First-principles data

[HSE06 hybrid DFT] Cs2KSnOF5 [I4mm], -2.4% uniaxial strain along [110]: lattice constant a = 6.509 Å, lattice parameter c = 9.428 Å, ρ = 4.446 g/cm3, average nearest-neighbor distance ⟨dNN⟩ = 2.293 Å, minimum first-shell coordination distance d_min of Sn = 1.898 Å, longest Sn–neighbour distance in the first coordination sphere = 2.052 Å
[HSE06 hybrid DFT] AuGaO2 [R-3m], at 5 GPa: lattice constant a = 2.980 Å, lattice parameter c = 18.28 Å, ρ = 10.58 g/cm3, average nearest-neighbor distance ⟨dNN⟩ = 2.002 Å, minimum first-shell coordination distance d_min of O = 1.982 Å, longest O–neighbour distance in the first coordination sphere = 2.063 Å
[r2SCAN meta-GGA] Ni2TaAl [Fm-3m]: lattice constant a = 5.931 Å; vs lab value: a = 5.96 Å
[optB86b-vdW] In4(P2S6)3 [P21/c]: lattice constant a = 6.828 Å, cell length b = 10.567 Å, lattice parameter c = 18.284 Å, unit-cell angle β = 107.44 degrees
[vdW-DF-cx] beta-brass (CuZn): lattice constant a = 2.920 Å; vs lab value: a = 2.94 Å (β', B2, phase below 450 °C)
[r2SCAN meta-GGA] AgZnAsO4 [I-4, tetragonal]: lattice constant a = 5.047 Å, lattice parameter c = 8.003 Å, ρ = 5.085 g/cm3, average nearest-neighbor distance ⟨dNN⟩ = 1.829 Å
[r2SCAN meta-GGA] Nb2Fe [I4/mcm, tetragonal]: lattice constant a = 5.995 Å, lattice parameter c = 5.184 Å, ρ = 8.615 g/cm3, average nearest-neighbor distance ⟨dNN⟩ = 2.588 Å, mean bond length at the Fe site for 10-fold coordination = 2.589 Å
[HSE06+D3] NaH2N [P-421m], -0.5% biaxial strain in the (001) plane: lattice constant a = 4.288 Å, ρ = 1.701 g/cm3, average nearest-neighbor distance ⟨dNN⟩ = 1.376 Å, minimum first-shell coordination distance d_min of N = 1.024 Å, longest N–neighbour distance in the first coordination sphere = 1.024 Å, strain perpendicular to the (001) plane = 0.615 %; vs lab value: unstrained NaH2N (Fddd): density 1.39 g/cm³ (298 K)
[r2SCAN meta-GGA] Ag2CuSnSe4 [I-4, tetragonal], Co-on-Cu substitution (CoCu), 1 in 4: lattice constant a = 5.975 Å, lattice parameter c = 11.46 Å, mean dopant–neighbour distance over the 4 closest atoms = 2.392 Å, relative variation of the volume per atom = 0.381 %
[DFT (PBEsol)] In2AlP3 [P21, monoclinic]: lattice constant a = 4.050 Å, cell length b = 6.634 Å, lattice parameter c = 10.73 Å
[r2SCAN meta-GGA] La2CuAuZn4Ge2 [Amm2]: lattice constant a = 6.015 Å, cell length b = 6.018 Å, lattice parameter c = 10.75 Å, ρ = 8.068 g/cm3, average nearest-neighbor distance ⟨dNN⟩ = 2.620 Å, mean bond length at the Ge site for 5-fold coordination = 2.596 Å
[r2SCAN meta-GGA] Pt6Ga8Si [R-3, rhombohedral]: lattice constant a = 7.278 Å, lattice parameter c = 15.94 Å, ρ = 11.97 g/cm3, average nearest-neighbor distance ⟨dNN⟩ = 2.528 Å